DFT results

ScNiCuAl (F-43m); DFT-r2SCAN; shortest Ni–Al bond length 2.64 angstrom; shortest Sc–Cu bond length 2.64 angstrom; shortest Sc–Ni bond length 2.64 angstrom
monoclinic Co2Ni3Pd2 (Cm, no. 8), +3% shear strain between [010] and [100]; PBEsol+DMFT; largest persistent d-electron local moment in the paramagnet 1.608 μB; largest instantaneous d-shell magnetic moment 1.876 μB
MgCu2-type BaRh2 (110) surface, outermost layer half a plane of Rh, subsurface BaRh; DFT-r2SCAN; shift of the outer Rh atoms toward the vacuum, relative to the slab midplane -0.41 angstrom
amorphous Al0.34La0.26Hf0.25Lu0.15O1.62; DFT-r2SCAN (remark: a learned potential made the glass); εs 16.452
trigonal Br9Cs3Ge2Sn (P-3m1, no. 164); r2SCAN+rVV10; E above hull 16 meV/atom; E_coh per atom 3.09 eV per atom; density 4.39 g cm⁻³; energy of formation including the spin-orbit interaction -1.268 eV per atom
monoclinic H4KLiN2O6S2 (P2_1, no. 4); DFT-r2SCAN; average vibrational frequency of the potassium atoms 118 1/cm; average vibrational frequency of the lithium atoms 414 1/cm; average vibrational frequency of the nitrogen atoms 613 1/cm; average vibrational frequency of the hydrogen atoms 1718 1/cm; average vibrational frequency of the sulfur atoms 664 1/cm; average vibrational frequency of the oxygen atoms 494 1/cm
Ba2YRuO6 (Fm-3m); r2SCAN with spin–orbit coupling; m_orb(O) for M ∥ c 0.003 μB; local orbital moment on O for spin quantisation along the a axis 0.003 μB
Ti2Ni2Ir2ZnAl (P-4m2); DFT-r2SCAN; shortest Ir–Al bond length 2.59 angstrom; shortest Ti–Ir bond length 2.59 angstrom; shortest Ni–Zn bond length 2.61 angstrom; shortest Ti–Ni bond length 2.61 angstrom
monoclinic Cu2FeSc8 (C2/m, no. 12), point defect Sc_{i}^{×}, 33-atom cell; DFT-r2SCAN; maximum atomic displacement in the host lattice 1.124 angstrom
tetragonal Au2NdSi2 (I4/mmm, no. 139); DFT-r2SCAN; ρ × λ (worst axis) 17.7 ×10⁻¹⁶ Ω m²
Hf3CoSi3 (C2/m); DFT-r2SCAN; theoretical Eg (with SOC) 0.00 eV
BeF2 (C2/c); r2SCAN0; V/N 12.5 Å³/atom [measured: BeF2 (P6222): volume = 12.43 Å³/atom (diffraction)]
Hf2Mo2TiO10 (R3m); DFT-PBEsol; ΔEf -2.73 eV per atom
rhombohedral GeMo6Nb6Pb2Si (R3, no. 146); WC (remark: doubtful: it includes the strain energy of another functional's geometry); formation energy referenced to the R3 phases of Nb3Mo3PbGe and Nb3Mo3PbSi -0.975 meV/atom
tetragonal Bi2Na2OTi2 (I4/mmm, no. 139); DFT-r2SCAN; zz component of the O electric-field-gradient tensor in its principal axis system -2.15 ×10²¹ V/m²; EFG asymmetry parameter η at the O site 0.09; O quadrupolar coupling constant CQ (absolute value) 1.33 MHz; highest-frequency O NQR line 0.398 MHz
tetragonal Cr6MoTi4W (I4/mmm, no. 139); DFT-HSE06; theoretical band gap 0.00 eV
tetragonal H2Rb2S (I4/mmm, no. 139); PET-OMAD-S (machine-learned potential); V/N 22.4 Å³/atom
Cs5F4Br (C2/m); DFT-r2SCAN; V/N 31.8 Å³/atom
triclinic Al3Au6La (P1, no. 1); DFT-r2SCAN; La 5d projected DOS at the Fermi level (states/eV per La atom) 0.65; La 4f projected DOS at the Fermi level (states/eV per La atom) 0.083; Au 5d projected DOS at the Fermi level (states/eV per Au atom) 0.062; Al 3p projected DOS at the Fermi level (states/eV per Al atom) 0.31
Lu2Sn2O7 (Fd-3m), Lu vacancy, in the growth that favours it most; r2SCAN with HSE06 band edges; formation energy in the +3 charge state with the Fermi level at the valence band maximum 4.72 eV; formation energy in the +2 charge state with the Fermi level at the valence band maximum 4.91 eV; formation energy in the 0 charge state with the Fermi level at the valence band maximum 5.86 eV; formation energy in the -2 charge state with the Fermi level at the valence band maximum 8.24 eV; formation energy in the -3 charge state with the Fermi level at the valence band maximum 9.56 eV
cubic Ba2S6SnTi (Fm-3m, no. 225); DFT-r2SCAN; lowest q = 0 optical phonon frequency ν_opt (minus sign if imaginary) -124.8 1/cm
tetragonal La2Ni3RhSi4 (P-4m2, no. 115), point defect O_{i}^{×}, 30-atom cell, from the pure elements; GAM (remark: doubtful: it includes the strain energy of another functional's geometry); energy of formation -2.20 eV
cubic BN3Zr4 (Pm-3m, no. 221); r2SCAN with the coupling to phonons; r2SCAN Sommerfeld coefficient 8.80 mJ/(mol K²)
cubic Ba3NiSr (Pm-3m, no. 221); DFT-r2SCAN; mean Bader charge on barium atoms 0.76 e; mean Bader charge on strontium atoms -0.71 e; mean Bader charge on nickel atoms -1.56 e
orthorhombic Ca3Ni2P3 (Cmcm, no. 63); DFT-r2SCAN; unscreened intraband plasma energy 3.62 eV; lowest principal unscreened plasma frequency 2.20 eV; position of the lowest plasmon resonance 15.87 eV; solar absorptivity of the opaque material 58 %; daylight transmittance of a 10 nm film 54 %; width of the hyperbolic region 0.00 eV
In2IrO6 (Pnnm); DFT-r2SCAN; absolute value of the spin moment μS at the Ir site (SOC included) 0.95 μB
monoclinic Ga2Ge2O8Sr (P2_1/c, no. 14), point defect V_{Sr}; DFT-HSE06 (remark: further charges may be stable); ε(+/2+) − Ev 0.45 eV; Ec − ε(+/2+) 4.70 eV; ε(0/+) − Ev 1.06 eV; Ec − ε(0/+) 4.08 eV; ε(-/0) − Ev 1.16 eV; Ec − ε(-/0) 3.98 eV
monoclinic Cu2La3Ni4 (C2/m, no. 12); DFT-r2SCAN (remark: metallic, and in good metals electrons carry most of the heat); ratio of bulk modulus to shear modulus 3.82; longitudinal speed of sound 3.89 km/s; sound velocity vT (shear mode) 1.71 km/s; average sound velocity 1.93 km/s; T_Debye 217 K; minimum lattice thermal conductivity κ_min 0.58 W/m-K
1T-GeTe2 (P-3m1, no. 164); HSE12; theoretical band gap 0.00 eV [measured: GeTe2 (phase not stated): optical gap = 0.84 eV (film, annealed at 60 °C, partly crystallised, Tauc plot)]
hexagonal BaNiO3 (P6_3mc, no. 186), +3% uniaxial strain along [11-20]; DFT-PBEsol (remark: doubtful); εs 27.6
monoclinic Cu2O (P2_1/m, no. 11); DFT-r2SCAN; mean Bader charge on copper atoms 0.57 e; mean Bader charge on oxygen atoms -1.14 e
triclinic CoNb3O24P6 (P1, no. 1); r2SCAN+U; ratio of bulk modulus to shear modulus 1.99; longitudinal speed of sound 5.90 km/s; sound velocity vT (shear mode) 3.23 km/s; average sound velocity 3.60 km/s; T_Debye 445 K; minimum lattice thermal conductivity κ_min 1.2 W/m-K